At the DFT-r2SCAN level, AmPdH3 in Pm-3m, No. 221 shows a cohesive energy E_c of 3.18 eV per atom, a N(E_F) of 0.25 per eV per atom, a bare Sommerfeld coefficient of 2.90 mJ/(mol K²), a D_calc of 10.8 g/cm^3 and a DFT+SOC formation energy of -0.481 eV per atom. At the DFT-r2SCAN level, YPtGe2 in Immm shows a hull distance of 0.0 meV per atom, a cohesive energy E_c of 5.33 eV per atom, a N(E_F) of 0.27 per eV per atom, a bare Sommerfeld coefficient of 2.52 mJ/(mol K²), a D_calc of 9.23 g/cm^3 and a DFT+SOC formation energy of -0.931 eV per atom. According to DFT-r2SCAN, RbK(NO3)2 in C2/c, No. 15 has a molar heat capacity at constant volume at 50 K of 76 J/(mol K), a molar heat capacity at constant volume at 100 K of 122 J/(mol K), a molar heat capacity at constant volume at 200 K of 149 J/(mol K), a molar heat capacity at constant volume at 298 K of 168 J/(mol K), a molar heat capacity at constant volume at 600 K of 211 J/(mol K) and a molar heat capacity at constant volume at 1000 K of 232 J/(mol K). Experiment gives NbGe2 (P6222) a Sommerfeld coefficient of 7.35 mJ/(mol K²) (by heat capacity, on a single crystal). At the PBEsol+DMFT level, niobium digermanide (NbGe2) in I4/mmm, No. 139 shows a γ_el of 2.292 mJ/(mol K²). According to DFT-r2SCAN, TlV3O8 in P21/m, No. 11 has a vibrational entropy S_vib at T = 50 K of 38 J/(mol K), a vibrational entropy S_vib at T = 100 K of 88 J/(mol K), a vibrational entropy S_vib at T = 200 K of 182 J/(mol K), a vibrational entropy S_vib at T = 298 K of 262 J/(mol K), a vibrational entropy S_vib at T = 600 K of 436 J/(mol K) and a vibrational entropy S_vib at T = 1000 K of 578 J/(mol K). At the PET-MAD, harmonic, on a structure that the potential relaxed and DFT didn't level, Na4WSe4S in P21/c, No. 14 shows an upper-to-lower edge frequency ratio of the lowest phonon band gap (machine-learning potential, 1 if no gap) of 1.04, a MLIP zero-point energy E_ZPE of 25.9 meV per atom and a MLIP vibrational entropy S_vib at 298 K of 418 J/(mol K). At the DFT-r2SCAN level, YPt2In3 in P6/mmm shows a hull distance of 231 meV per atom, a cohesive energy E_c of 4.42 eV per atom, a N(E_F) of 0.37 per eV per atom, a bare Sommerfeld coefficient of 5.22 mJ/(mol K²), a D_calc of 10.73 g/cm^3 and a DFT+SOC formation energy of -0.612 eV per atom. At the DFT-r2SCAN level, FeIr2 in P-3m1, No. 164 shows a hull distance of 95 meV per atom, a cohesive energy E_c of 6.35 eV per atom, a N(E_F) of 1.10 per eV per atom, a bare Sommerfeld coefficient of 7.80 mJ/(mol K²), a D_calc of 17.87 g/cm^3 and a DFT+SOC formation energy of -0.056 eV per atom.